Computed values

Ba3Nb2O2(PO4)4 (space group #2) / DFT (r2SCAN) / mean atomic volume: 15 Å³/atom
Cu3AuSn6 (space group R-3m) / PET-MAD-S 1.6 (machine-learned potential) / mean atomic volume: 22 Å³/atom
CsAm2Cl8 (space group C2/m) / r2SCAN+rVV10 / mean atomic volume: 26 Å³/atom
V2Mo2O11 (space group #166) / r2SCAN+U / mean atomic volume: 14 Å³/atom
SrZnC2O6 (space group #148) / WC / mean atomic volume: 12 Å³/atom
MgAgAlTe3 (space group #8) / DFT (r2SCAN) / mean atomic volume: 32 Å³/atom
SrCrSn(PO4)3 (space group #148) / r2SCAN+U / mean atomic volume: 13 Å³/atom; vs measured: volume 12.79 Å³/atom (diffraction)
InPu2Cl6 (space group #162) / r2SCAN+U / mean atomic volume: 34 Å³/atom
Nb2MnIn (space group #123), -1% biaxial strain in the (001) plane / DFT (r2SCAN) / mean atomic volume: 17 Å³/atom
TiSn2SSe5 (space group #156) / r2SCAN+rVV10 / mean atomic volume: 24 Å³/atom
RbGa(NH2)4 (space group #85) / r2SCAN+rVV10 / mean atomic volume: 9 Å³/atom
KAu2P2 (space group I4/mmm) / rVV10 / mean atomic volume: 21 Å³/atom
BaAuH2 (space group P21/c) / DFT (r2SCAN) / mean atomic volume: 19 Å³/atom
Cs3NaCa2F9 (space group #164) / DFT (r2SCAN) / mean atomic volume: 18 Å³/atom
SbGaO3 (space group #160) / vdW-DF3-opt1 / mean atomic volume: 13 Å³/atom
Ba2SeH2 (space group #69) / DFT (PBEsol) / mean atomic volume: 23 Å³/atom